DFT results

CuGaPt2 (I4/mmm), (100) facet, 4.0 Å film; MS-PBEl (remark: doubtful); DOS within ~0.2 eV of EF: 0.539 states/eV per atom
B2CoNb2Ru5 (P4/mbm); DFT (r2SCAN); first-neighbor distance r(Ru–B): 2.16 Å; first-neighbor distance r(Co–Ru): 2.56 Å; first-neighbor distance r(Nb–B): 2.59 Å
Ca2GaNi4Sn3 (P-4m2); DFT (r2SCAN); principal EFG component Vzz at the Ca site: 0.54 ×10²¹ V/m²; calcium electric field gradient (EFG) asymmetry parameter: 0.21; Ca quadrupolar coupling constant CQ (absolute value): 0.537 MHz; highest pure quadrupole resonance frequency of calcium: 0.115 MHz; principal EFG component Vzz at the Ga site: -1.90 ×10²¹ V/m²; gallium electric field gradient (EFG) asymmetry parameter: 0.00
LaAu (Pnma); BEEF-vdW; a: 7.627 Å; b: 4.986 Å; c: 6.025 Å; vs measured: a = 7.605 Å (single crystal, 295 K, single-crystal X-ray diffraction, on the paper's own axes)
germanium tetrafluoride (I-43m); DFT (LDA) (remark: without LO-TO splitting); highest phonon wavenumber at q = 0 (without LO–TO splitting): 747 cm-1
Ti2Zn3Si (Pmm2); DFT (r2SCAN); D_calc: 6.02 g cm⁻³; decomposition energy ΔEd (compound minus competing phases): 65 meV/atom; cohesive energy of the solid: 3.44 eV atom⁻¹; D(EF): 0.57 per eV per atom
BaGeTeO6 (P-6c2), N on O's site, in the growth that favours it most; r2SCAN with HSE06 band edges; defect formation energy at the valence band maximum (q = +1): 2.90 eV; defect formation energy at the valence band maximum (q = 0): 4.21 eV; defect formation energy at the valence band maximum (q = -1): 7.12 eV
F6MoNaRb2 (Fm-3m); hybrid DFT (HSE06); electronic part of the relative permittivity (εel): 2.15; index of refraction (n): 1.47; optical birefringence: 0.000; below-gap reflectance: 0.036; electronic polarizability αe: 10.6 Å³ per formula unit
Ag2Br6KV (P1); r2SCAN+U+rVV10; E_f: -0.9 eV atom⁻¹
CoS6Ta3 (P6322); DFT (r2SCAN); magnitude of the Co spin magnetic moment with spin-orbit coupling: 2.08 Bohr magnetons
Bi2Se (P-3m1); r2SCAN+rVV10; density of states at the Fermi level: 0.47 per eV per atom
Pd3Zn2Zr (P4/mmm); DFT (r2SCAN); Zn quadrupolar coupling constant CQ (absolute value): 0.676 MHz; highest pure quadrupole resonance frequency of zinc: 0.203 MHz
Au4Ba3Sr2Zn2 (P-3m1); r2SCAN+rVV10; incompressibility: 31 GPa
Bi2SbSn4 (R-3m); r2SCAN+rVV10; E_f: 0.0 eV atom⁻¹
anatase titanium dioxide, +1.12% shear strain between [001] and [100]; GFN1-xTB (tight binding) (remark: doubtful); electron band mass: 1.06 m₀; vs measured: unstrained TiO2 (anatase, I41/amd): electron mass 1 m_e (smallest effective mass, slightly oxygen-deficient)
MnRh3Y2 (R-3m); DFT (r2SCAN); first-neighbor distance r(Mn–Rh): 2.57 Å; first-neighbor distance r(Y–Rh): 2.94 Å
CaFeRuSi2 (I-4m2); DFT (r2SCAN); average volume per atom: 16 Å^3/atom
Pt3Te2 (R32); PBEsol+SOC; plasma frequency ωp: 3.5 eV; rms Fermi velocity: 0.54 ×10⁶ m/s; electron–phonon coupling-weighted log-average phonon energy ħω_log: 11 meV; root-mean-square phonon energy ħω_2 weighted by electron–phonon coupling: 14 meV; λ⟨ω²⟩: 46 meV²; energy below which phonons contribute 50% of the EPC constant λ: 11 meV
fcc cobalt(111) on cubic ZrRu(110); r2SCAN+rVV10; work of interfacial separation: 4.31 J m⁻²; shortest nearest-neighbor distance across the interface: 2.45 Å; ΔΦ (Co relative to ZrRu): 0.787 eV
SrHgO2 (R-3m), at 600 K; DFT (r2SCAN); median mean free path of heat-carrying phonons: 36 nm; median vg of heat-carrying phonons: 2.2 km s⁻¹; median lifetime of the phonons responsible for heat conduction: 17 ps
CdZn2S3 (I-4m2); DFT-PBEsol; frequency of the lowest Γ-point optical mode (negative values denote imaginary frequencies): 60.02 cm-1; mean κ_lat (T = 300 K): 13.10 W/(m·K); κph(300 K) perpendicular to the c axis: 14.45 W/(m·K); isotopically pure lattice thermal conductivity κ_pure at 300 K, averaged over x, y and z: 13.99 W/(m·K)
CaIr4La (F-43m); DFT (r2SCAN); average Bader volume of Ca: 12.1 Å3; average Bader volume of La: 18.9 Å3; average Bader volume of Ir: 20.0 Å3
NaPr(SeO4)2 (P-1), at 300 K; DFT (r2SCAN); phonon thermal conductivity along the a axis: 1.4 W/(m·K); lattice thermal conductivity along [010]: 1.2 W/(m·K); LTC along the c-axis: 1.1 W/(m·K)
C2H8CaO6P2 (C2/c); r2SCAN+rVV10; E_f: -1.4 eV atom⁻¹
CoMo2Ta3 (P4/mmm); mBEEF; E_f: -0.1 eV atom⁻¹
CGd2N6Si4 (P21/c); DFT (r2SCAN); largest on-site spin moment (sphere-integrated): 6.88 Bohr magnetons; energy of the lowest competing magnetic order relative to the lowest altermagnetic order: -0.6 meV per magnetic atom
GdV0.375Ga0.625O3 (Pnma), random alloy; r2SCAN+U; average magnitude of the local Gd spin moment (atomic spheres): 6.85 Bohr magnetons; average magnitude of the local V spin moment (atomic spheres): 1.50 Bohr magnetons
Al8As7Bi (F-43m); QSGW; theoretical E_gap: 1.9 eV
Ca4CuPd (C2/c); DFT (r2SCAN); E_f: -0.3 eV atom⁻¹
Ni6Si4Zr (P-6m2), gallium replacing silicon (Ga_Si) (6-fold site), 1 in 12; DFT-PBEsol; substitution energy: 0.7 eV
R-3c Ba3W2O9(11-20) on Cmcm InI(010); r2SCAN+rVV10; work of interfacial separation: 0.46 J m⁻²; shortest nearest-neighbor distance across the interface: 2.38 Å; interfacial dipole: -1.64 eV
CaZnOSe (Pnma); DFT (r2SCAN); average Bader volume of Ca: 13.3 Å3; average Bader volume of Zn: 12.7 Å3; average Bader volume of O: 15.9 Å3; average Bader volume of Se: 34.1 Å3